Formula	Symmetry	System	Method	Computed electronic band gap [eV]	expt.
Pb2HfO4	I4/mmm	on the lattice of Ba2HfO4	DFT-PBEsol	1.73	-
W4Ta5Ti	P4/mmm, no. 123	-	DFT-r2SCAN	0.00	-
Mo6AlMg2BiO24	Pc, no. 7	-	DFT-r2SCAN	2.10	-
Al13La16	P-62m, no. 189	-	DFT-r2SCAN	0.00	-
Zn3Ag2Sc	P6/mmm, no. 191	-	vdW-DF-C09	0.00	-
wolframite-type MoMgO4	-	-	DFT-HSE06	3.92	MoMgO4 (C2/m): optical gap 4.97 eV (the energy at which the edge's Urbach tails converge, from 100 to 500 K, by optical absorption, on a single crystal)
MgZnO2	I41/amd	(001) surface, 6.4 Å film	HSEsol	2.82	Mg0.5Zn0.5O (alloy): band gap 4.5 eV (film)
Sc2PSe	Pmmn, no. 59	on the lattice of Sc2AsSe	DFT-HSE06	0.00	-